Simulation summary

Within r²SCAN+rVV10, CaPb4Te5 in I4/mmm is found to have an energy separation between the two highest valence bands of 0.01 eV.
Within r²SCAN, Sc2NiRh5B2 in P4/mbm is found to have a Sc-site Vzz of -1.92 ×10²¹ V/m², a (Vxx − Vyy)/Vzz at the Sc site of 0.85, an abs(CQ) for Sc of 10.2 MHz, a highest zero-field quadrupole resonance frequency of the Sc nuclei of 2.02 MHz, a Ni-site Vzz of 8.18 ×10²¹ V/m² and a (Vxx − Vyy)/Vzz at the Ni site of 0.00.
Within r²SCAN, a neutral vacant hafnium site (site 2 of 2) in MgHf4Zr5 in P4/mmm (simulation box of 40 atoms) is found to have a density of states within about 0.4 eV of the Fermi energy of 1.178 states/eV per atom.
Within r²SCAN, spinel magnesium thioaluminate is found to have a r2SCAN phonon thermal conductivity in the a direction at room temperature from Boltzmann transport theory of 10.59 W/m-K, a phonon thermal conductivity along b at room temperature from r²SCAN Boltzmann transport calculations of 10.59 W/m-K, a c-axis κ_lat at room temperature from first-principles Boltzmann transport (r²SCAN) of 10.59 W/m-K, a phonon mean free path at 50% cumulative lattice thermal conductivity at room temperature (BTE, r2SCAN) of 70.4 nm, an isotope-pure κph at room temperature, averaged over directions (BTE, r2SCAN) of 10.67 W/m-K and a relative weight of four-phonon processes in the scattering of heat-conducting phonons at room temperature (r2SCAN Boltzmann transport) of 4.0 %.
Hf2RhCu3 in P4mm was studied in r²SCAN, where its wavelength of the reflectance dip equals 720 nm and its R at the reflectance dip equals 42 %.
Cs3SbSe4 in Pnma was studied in r²SCAN+rVV10, where its E_f equals -1.09 eV/atom.
delafossite CuGaO2 in R-3m was studied in r²SCAN0 (remark: without LO-TO splitting), where its highest Γ-point phonon frequency equals 758 1/cm. Experimentally, CuGaO2 (R-3m) has a highest zone-centre phonon of 729 cm⁻¹ (rhombohedral delafossite, Raman spectroscopy).
Ti2VB4 in Immm was studied in r²SCAN, where its plasma energy equals 3.76 eV, its root-mean-square Fermi velocity equals 3.71 ×10⁵ m/s, its product of resistivity and mean free path equals 14.0 ×10⁻¹⁶ Ω m², its ωp,min equals 3.11 eV, its maximum plasma frequency equals 4.06 eV and its best-axis ρλ equals 12.2 ×10⁻¹⁶ Ω m².
Hole-type charge carriers in Sn2Nb2O7 in C2/m was studied in HSE06 with spin–orbit coupling, where its Seebeck coefficient at 600 K and a carrier concentration of 1e+18 cm⁻³ equals 597 μV K⁻¹, its Seebeck coefficient at 600 K and a carrier concentration of 1e+19 cm⁻³ equals 399 μV K⁻¹, its Seebeck coefficient at 600 K and a carrier concentration of 1e+20 cm⁻³ equals 210 μV K⁻¹ and its Seebeck coefficient at 600 K and a carrier concentration of 1e+21 cm⁻³ equals 72 μV K⁻¹.
ZrTa4Ir5 in P4/mmm was studied in r²SCAN, where its wavelength of the reflectance dip equals 730 nm and its R at the reflectance dip equals 38 %.
RaMn2O3 in Immm was studied in r²SCAN+U, where its E_f equals -2.24 eV/atom.
LaRh2Si2N in I4/mmm was studied in HSE06, where its density of states within about 0.2 eV of the Fermi energy equals 0.254 states/eV per atom.
Na3Pa2ZrTe6 in C2/m was studied in r²SCAN+rVV10, where its Zr-site Vzz equals -2.43 ×10²¹ V/m², its (Vxx − Vyy)/Vzz at the Zr site equals 0.27, its abs(CQ) for Zr equals 10.3 MHz and its highest zero-field quadrupole resonance frequency of the Zr nuclei equals 3.05 MHz.
BaPt2Bi2 in P2_1/m was studied in r²SCAN+rVV10, where its ε1 at 633 nm equals -1.1 and its ε2 at 633 nm equals 12.
Within r²SCAN+U, Tl2NiAsF6 in P-1 is found to have a net spin moment of 0.00 μB per atom.
Within r²SCAN, Co3Ni4Ir2 in C2/m is found to have a magnitude of ms(Co) with SOC of 2.05 μ_B, a magnitude of ms(Ni) with SOC of 0.84 μ_B, a magnitude of ms(Ir) with SOC of 0.84 μ_B and a total ms (with SOC) of 10.60 μB per formula unit.